{"formula": "SrZn2Ge2", "sg": "C2/m", "xc": "DFT (r2SCAN)", "interband ε2 (3 eV)": 22, "interband ε2 (5 eV)": 7.5}
{"formula": "NaP3O8", "sg": "C2/m", "case": "-1% uniaxial strain parallel to [001]", "xc": "hybrid DFT (HSE06)", "longest distance from P to its first shell of neighbours [Å]": 1.696}
{"formula": "Pt9Cu3B5", "sg": "P-62m", "case": "electron transport", "xc": "HSE06 + spin-orbit coupling", "Seebeck coefficient at 300 K (doping 1e+18 per cm³) [μV/K]": -12, "Seebeck coefficient at 300 K (doping 1e+19 per cm³) [μV/K]": -12, "Seebeck coefficient at 300 K (doping 1e+20 per cm³) [μV/K]": -12, "Seebeck coefficient at 300 K (doping 1e+21 per cm³) [μV/K]": -10}
{"formula": "AgSnF5", "sg": "C2/c", "xc": "r²SCAN shifted to the HSE06 gap", "refractive index at 589 nm (at 4° from c)": 1.50, "refractive index at 589 nm (along b)": 1.52, "refractive index at 589 nm (nearly perpendicular to the bc plane)": 1.55}
{"formula": "ScTiIrGa", "sg": "P4mm", "xc": "DFT-PBEsol", "lowest optical phonon at the zone centre (negative if imaginary) [cm⁻¹]": 107.2}
{"formula": "Rb2NaGaSb2", "sg": "Ibam", "xc": "r²SCAN+rVV10", "theoretical least direct gap [eV]": 1.04, "theoretical band gap with spin-orbit coupling [eV]": 0.84}
{"formula": "VMo", "sg": "Fd-3m", "xc": "DFT (LDA)", "lowest optical phonon at the zone centre (negative if imaginary) [cm⁻¹]": 241.8}
{"formula": "Ba2SrSbN", "sg": "P4/mmm", "xc": "r²SCAN+rVV10", "bulk over shear modulus": 1.38, "longitudinal sound speed [km/s]": 4.10, "transverse sound speed [km/s]": 2.49, "mean sound speed [km/s]": 2.75, "Debye temperature [K]": 260, "minimum lattice thermal conductivity [W/(m K)]": 0.51}
{"formula": "CrTi4N5", "sg": "I4/mmm", "xc": "DFT (r2SCAN)", "shear modulus [GPa]": 197, "Young's modulus [GPa]": 481, "Poisson ratio": 0.22, "density [g/cm³]": 5.55, "hydrostatic bulk modulus [GPa]": 287, "universal anisotropy index": 0.13}
{"formula": "Mg3Zr2Cu4", "sg": "P-3m1", "xc": "DFT (r2SCAN)", "formation energy [eV/atom]": -0.09}
{"formula": "InGa2AlO6", "sg": "R-3", "xc": "DFT-PBEsol", "theoretical band gap [eV]": 2.59}
{"formula": "WFe3Si2", "sg": "P4/mmm", "case": "pressurized to 12 GPa", "xc": "WC", "density of states within about 0.2 eV of the Fermi level [states/eV per atom]": 0.492}
{"formula": "1T-Nb2CS2", "xc": "r²SCAN+rVV10", "states at the Fermi level per eV per atom of its element (Nb 4d)": 0.39, "states at the Fermi level per eV per atom of its element (C 2p)": 0.13, "states at the Fermi level per eV per atom of its element (S 3p)": 0.25}
{"formula": "K3Ta2AsS11", "sg": "Cc", "xc": "DFT-PBE", "volume [Å³/atom]": 26.8, "experimental value": "volume 24.22 Å³/atom (100 K, diffraction)"}
{"formula": "LaMn2AsN2", "sg": "P21/m", "xc": "hybrid DFT (HSE06)", "theoretical band gap [eV]": 0.00}
{"formula": "Sr3CaHf4O12", "sg": "Pm", "case": "electron transport", "xc": "HSE06 + spin-orbit coupling", "highest power factor over relaxation time (with a coefficient of at least 100 microvolt per K, 300 K) [×10¹⁰ W/(m K² s)]": 5.7, "highest power factor over relaxation time (with a coefficient of at least 100 microvolt per K, 600 K) [×10¹⁰ W/(m K² s)]": 27}
{"formula": "ZnNiP2S6", "sg": "Cc", "xc": "r²SCAN+rVV10", "barrier to sliding [meV/Å²]": 1.11}
{"formula": "Zr3NbS8", "sg": "R-3m", "xc": "r²SCAN+rVV10", "log moment slope with log volume": 4.18, "hydrostatic bulk modulus [GPa]": 29.1}
{"formula": "InAl3P3Sb", "sg": "Pmm2", "case": "on the lattice of InAl3P3As", "xc": "DFT (r2SCAN)", "mean distance to the nearest neighbour [Å]": 2.394, "mean distance from the Sb site to its 4 nearest neighbours [Å]": 2.560}
{"formula": "CuAu3 (111) with a CuSe2 (010) overlayer", "xc": "r²SCAN+rVV10", "work of separation [J/m²]": 1.09, "shortest distance across [Å]": 2.37, "contact potential [eV]": -0.0207}
{"formula": "lithium hypomanganate", "sg": "Pmn21", "case": "T = 600 K", "xc": "r²SCAN+U", "lattice thermal conductivity [W/(m K)]": 6.8, "isotopically pure lattice thermal conductivity [W/(m K)]": 6.8, "lattice thermal conductivity in 100 nm grains [W/(m K)]": 5.5, "lattice thermal diffusivity [mm²/s]": 1.9, "isochoric heat capacity [MJ/(m³ K)]": 3.64, "heat capacity weighted anharmonic linewidth percent of frequency": 4.0}
{"formula": "Ba2CaPo3", "sg": "P-3m1", "xc": "r²SCAN+rVV10", "field gradient Vzz (Ba) [×10²¹ V/m²]": -1.06, "field gradient's asymmetry (Ba)": 0.00, "quadrupole coupling size (Ba) [MHz]": 6.05, "highest NQR line (Ba) [MHz]": 3.03, "field gradient Vzz (Ca) [×10²¹ V/m²]": 0.45, "field gradient's asymmetry (Ca)": 0.00}
{"formula": "Ca3Zn3BiAs2H3", "sg": "R3", "case": "on the lattice of Ca3Zn3BiSb2H3", "xc": "DFT (r2SCAN)", "lowest optical phonon at the zone centre (negative if imaginary) [cm⁻¹]": 60.39}
{"formula": "Pd6Sb2Se", "sg": "P-62m", "xc": "DFT (r2SCAN)", "field gradient Vzz (Sb) [×10²¹ V/m²]": 16.1, "field gradient's asymmetry (Sb)": 0.00, "quadrupole coupling size (Sb) [MHz]": 212, "highest NQR line (Sb) [MHz]": 63.5, "field gradient Vzz (Se) [×10²¹ V/m²]": -5.94, "field gradient's asymmetry (Se)": 0.00}